Simulation summary

Formula, Symmetry, System, Functional, Volume [Å³/atom], experiment
BaCu₂, P6/mmm, -, r2SCAN meta-GGA, 25, -
P₄N₆O, Pnnm, -, DFT (PBEsol), 13, -
AlTeI, Pbca, -, HSE06 hybrid DFT, 42, -
Hf₄Co₂Cu, R3̄m, -, MACE-MPA-0 (machine-learned potential), 18, -
Na3AuS2, R-3c, -, r2SCAN meta-GGA, 23, volume = 23.31 Å³/atom (diffraction)
LaNiAl₄Ge₂, R3̄m, -, r2SCAN meta-GGA, 19, -
YRuSi, P4/nmm, -, r2SCAN meta-GGA, 19, -
Tl₃V₂Cl₇, Cmmm, -, r2SCAN+U+rVV10, 25, -
Y₂Rh₂Zn₁₅, R3̄m, -, r2SCAN meta-GGA, 15, -
Bi₂InO₄F, C2/m, -1.6% biaxial strain parallel to (001), MACE-MPA-0 (machine-learned potential), 14, -
Ti₇W₆O₃₀, P1, -, r2SCAN+U, 12, -
ZrNiIn2, Cmcm, -, r2SCAN meta-GGA, 19, -
D019 Fe3Ga, P63/mmc, -, r2SCAN meta-GGA, 12, Fe3Ga (Pm-3m): volume = 12.45 Å³/atom (diffraction)
HfTe3, P21/m, -, r2SCAN+rVV10, 29, -
Cs₃KPu₂Br₉, C2/m, -, r2SCAN+rVV10, 40, -
orthorhombic KMnF₃, Pnma, -, r2SCAN+U, 15, "KMnF3 (Pm-3m): volume = 14.68 Å³/atom (240 K, diffraction)"
C₁₄H₂₀BN, P2₁/m, -, r2SCAN+rVV10, 8, -
CaYPS, R3m, -, DFT-LDA, 22, -
triple perovskite Ba₃CoTa₂O₉, -, -, PET-OMat-S (machine-learned potential), 14, -
Ti₆Sb₂N, P3̄m1, -, r2SCAN meta-GGA, 16, -
Nb₂WFe, P4/mmm, -, r2SCAN meta-GGA, 16, -
HfAuCu4, F-43m, +1% biaxial strain in the (001) plane, r2SCAN+SOC, 14, -
CrB-type ScSi, Cmcm, external pressure of 4 GPa, r2SCAN meta-GGA, 18, -
Ba₃Fe₂TiO₉, P3̄m1, -, r2SCAN+U, 13, -